* F6 Sr2 Zn1 (Ccce, orthorhombic): a hybrid's calculation of manganese's light (HSE06 ΔSCF on r2SCAN+U's structure, scaled to measurement) emission energy Eem of Mn²⁺ 2.24 eV
* phenakite-type lithium zinc vanadate: a hybrid's calculation of manganese's light (HSE06 ΔSCF on r2SCAN+U's structure, scaled to measurement) emission energy Eem of Mn²⁺ 2.20 eV
* alpha-magnesium dichloride (R-3m, rhombohedral): a hybrid's calculation of manganese's light (HSE06 ΔSCF on r2SCAN+U's structure, scaled to measurement) emission energy Eem of Mn²⁺ 1.91 eV